r2SCAN+U run on Cs2KUF8 (No. 119) finished: occupation n_5p per Cs atom = 5.9, band center ε_5p − E_VBM of occupied Cs states = -6.24 eV, occupation n_3p per K atom = 6.0, band center ε_3p − E_VBM of occupied K states = -11.84 eV, occupation n_6d per U atom = 1.3, band center ε_6d − E_VBM of occupied U states = -4.48 eV
HSEsol run on wolframite-type MgWO4 (P2/c) finished: theoretical largest gap near E_F = 4.905 eV, theoretical HOMO-LUMO gap = 4.905 eV [experiment: band gap = 4.06 eV (wolframite, monoclinic)]
DFT-PBEsol run on ordered Hf0.5Zr0.5O2 (No. 7) finished: cell volume per atom = 11.1 Å^3/atom
DFT-r2SCAN run on monosodium phosphoramidate (NaPO3NH3) (No. 173) finished: magnitude of C_Q(N) = 0.032 MHz, N NQR frequency ν_NQR (highest line) = 0.024 MHz, EFG V_zz (H) = 2.47 ×10²¹ V/m², η_Q(H) = 0.02, magnitude of C_Q(H) = 0.171 MHz, H NQR frequency ν_NQR (highest line) = 0.129 MHz
DFT-r2SCAN run on LiEu2Fe2N3 (No. 15) finished: mean Bader atomic volume of lithium = 3.3 Å3, mean Bader atomic volume of europium = 18.9 Å3, mean Bader atomic volume of iron = 14.9 Å3, mean Bader atomic volume of nitrogen = 14.4 Å3
DFT-HSE06 run on KOs(PO4)2 (No. 148) finished: theoretical direct band gap = 2.40 eV
rev-vdW-DF2 run on Ga3Al2Sb5 (C2), (100) surface, 19.4 Å film finished: surface ionization energy = 5.01 eV
DFT-r2SCAN run on Zr6ZnBi2 (No. 189) finished: length of lattice vector a = 7.785 Å, cell length c = 3.899 Å, D_calc = 8.361 g/cm³, ⟨d_NN⟩ = 2.898 Å
DFT-r2SCAN run on BaPd2Au10 (No. 69) finished: nearest-neighbour bond length d(Pd–Au) = 2.74 Å, minimum Au–Au interatomic distance = 2.77 Å, nearest-neighbour bond length d(Ba–Au) = 3.27 Å
DFT-r2SCAN run on Y2Mg3Cu2 (C2/m) finished: Fermi-level density of states = 0.65 per eV per atom
DFT-r2SCAN run on Au4Zn3 (R-3m) finished: free-carrier plasma frequency = 8.17 eV, Fermi-surface rms average of v_F = 12.5 ×10⁵ m/s, product of resistivity and mean free path = 9.49 ×10⁻¹⁶ Ω m², min. plasma freq. = 7.50 eV, largest principal plasma frequency = 8.48 eV, electrical resistivity times electron mean free path (ρ·λ) for transport along the best axis = 8.95 ×10⁻¹⁶ Ω m²
DFT-r2SCAN run on V2W3Al (No. 12) finished: shear modulus μ = 92.2 GPa, E = 244 GPa, Poisson's ratio ν = 0.33, D_calc = 12.6 g/cm³, bulk modulus B = 233 GPa, A_U = 0.19
DFT-HSE06 run on Hf(CN2)2 (Pbcn) finished: theoretical direct band gap = 3.86 eV, theoretical electronic band gap E_g with SOC included = 3.86 eV, theoretical minimum direct band gap with spin-orbit coupling = 3.86 eV
DFT-r2SCAN run on amorphous Zr50Nb29Ta21 (remark: a learned potential made the glass; some cells are partly ordered) finished: material density = 8.82 g/cm³
DFT-r2SCAN run on strontium hafnate (SrHfO3) (No. 127) finished: B/G ratio = 1.55, longitudinal sound velocity = 6.34 km/s, shear sound velocity = 3.73 km/s, average acoustic velocity = 4.14 km/s, T_Debye = 515 K, κ_ph,min = 1.3 W/(m·K) [experiment: SrHfO3 (orthorhombic perovskite, Pnma): longitudinal speed of sound = 6118 m/s, or 6.118 km/s (ceramic, 298 K, 91% dense, ultrasonic pulse-echo), transverse speed of sound = 3531 m/s (ceramic, 298 K, 91% dense, ultrasonic pulse-echo), Debye temperature = 490 K (ceramic, from elastic constants, 91% dense, ultrasonic pulse-echo)]
r2SCAN+rVV10 run on CaCd2Sb2 (No. 164) finished: √⟨u²⟩ per Cartesian component for Ca at 298 K = 0.128 Å, √⟨u²⟩ per Cartesian component for Cd at 298 K = 0.133 Å, √⟨u²⟩ per Cartesian component for Sb at 298 K = 0.116 Å
r2SCAN+rVV10 with HSE06 band edges run on CdSnAsP (No. 24), P vacancy (V_P) finished: trap level E_t − E_v (0/−) = 0.36 eV, trap depth E_c − E_t (0/−) = 0.39 eV
DFT-r2SCAN run on BaMg4Ga2 (No. 65) finished: Fermi-level density of states = 0.46 per eV per atom
DFT-r2SCAN run on Ac3Fe2Ge6 (No. 115) finished: D_calc = 8.10 g/cm³, decomposition energy (negative if stable) = 50 meV/atom, E_coh = 4.46 eV/atom, D(E_F) = 0.42 per eV per atom
GAM run on Pt5PdCu6 (No. 10), Co-for-Pt substitution (Co_Pt) (next to 8 Cu and 4 Pt), 1/10 substitution finished: density of states within about 0.4 eV of the Fermi energy = 0.869 states/eV per atom, spin polarization near the Fermi level = -23.40 %, net spin magnetic moment per cell = 2.704 μB, largest local spin magnetic moment μ_spin = 2.072 μB
DFT-r2SCAN run on pyrochlore gadolinium ruthenate, O interstitial (O_i) finished: interstitial oxygen binding energy = -1.76 eV, relaxation volume of one O interstitial = 4.9 Å3, net spin moment change of the simulation cell after inserting one oxygen atom = 2 μB
B3PW91 run on KLaIn2Cl6 (No. 146) finished: theoretical direct band gap = 5.217 eV
DFT-r2SCAN run on YbAgInGa (No. 62), treated as non-magnetic finished: D_calc = 9.02 g/cm³, E_coh = 2.98 eV/atom, D(E_F) = 0.662 per eV per atom
r2SCAN+rVV10 run on C6H18Cl2O6P2Pd (No. 9) finished: average QTAIM charge of Pd = 0.25 e, average QTAIM charge of H = 0.07 e, average QTAIM charge of C = 0.39 e, average QTAIM charge of P = 2.76 e, average QTAIM charge of O = -1.36 e, average QTAIM charge of Cl = -0.60 e
DFT-r2SCAN run on Cd2ClF3 (No. 63) finished: average electron effective mass = 0.40 m_0
DFT-r2SCAN run on quaternary Heusler CrFeCoGa (111) surface (No. 216), half a layer of Fe termination above Ga finished: WF = 4.00 eV
MACE-MPA-0 (machine-learned potential) run on Ni8N (Fm-3m) finished: lowest optical phonon frequency at Γ (imaginary shown as negative) = 111.0 cm^-1
r2SCAN+rVV10 run on IrBi2 (P21/c) finished: real part of the relative permittivity at 633 nm = 16, imaginary permittivity ε″ at 633 nm = 24
r2SCAN+rVV10 with HSE06 band edges run on 1L-Bi2Se3 on a Bi(0001) electrode (remark: this method failed a lab check: a barrier's change between two contacts, against spectra) finished: Schottky barrier to the valence band = 1.64 eV
DFT-PBEsol run on Mg3Zn3S5Se (No. 8), neutral Zn-on-Mg antisite (Zn_Mg) (next to 4 S), relative to the pure elements, supercell of 36 atoms finished: E_f = 1.23 eV
DFT-r2SCAN run on AlTaO4 (Pnc2) finished: elastic stiffness C11 = 414 GPa, elastic stiffness C12 = 170 GPa, elastic stiffness C13 = 105 GPa, elastic stiffness C22 = 391 GPa, elastic stiffness C23 = 180 GPa, elastic stiffness C33 = 324 GPa
vdW-DF3-opt2 run on ilmenite NiTiO3 (R-3) finished: ΔH_f = -2.27 eV/atom [experiment: formation enthalpy = -1202 kJ/mol (298 K, Kubaschewski's thermochemical tables)]